Experimentally, CuAlO2 (rhombohedral, R-3m) has a density of 5.104 g/cm³ (X-ray). CuAlO$_2$ (No. 119) was studied in DFT (PBE), where its mass density equals 3.93 g/cm³, its E$_{hull}$ (compound itself excluded from the hull) equals 123 meV/atom and its cohesion energy equals 5.22 eV atom⁻¹.

When SiO2 (Fd-3m) is measured, the volume is 15.04 Å³/atom (diffraction). SiO$_2$ (No. 227) was studied in DFT (r2SCAN), where its volume equals 16.9 Å3/atom.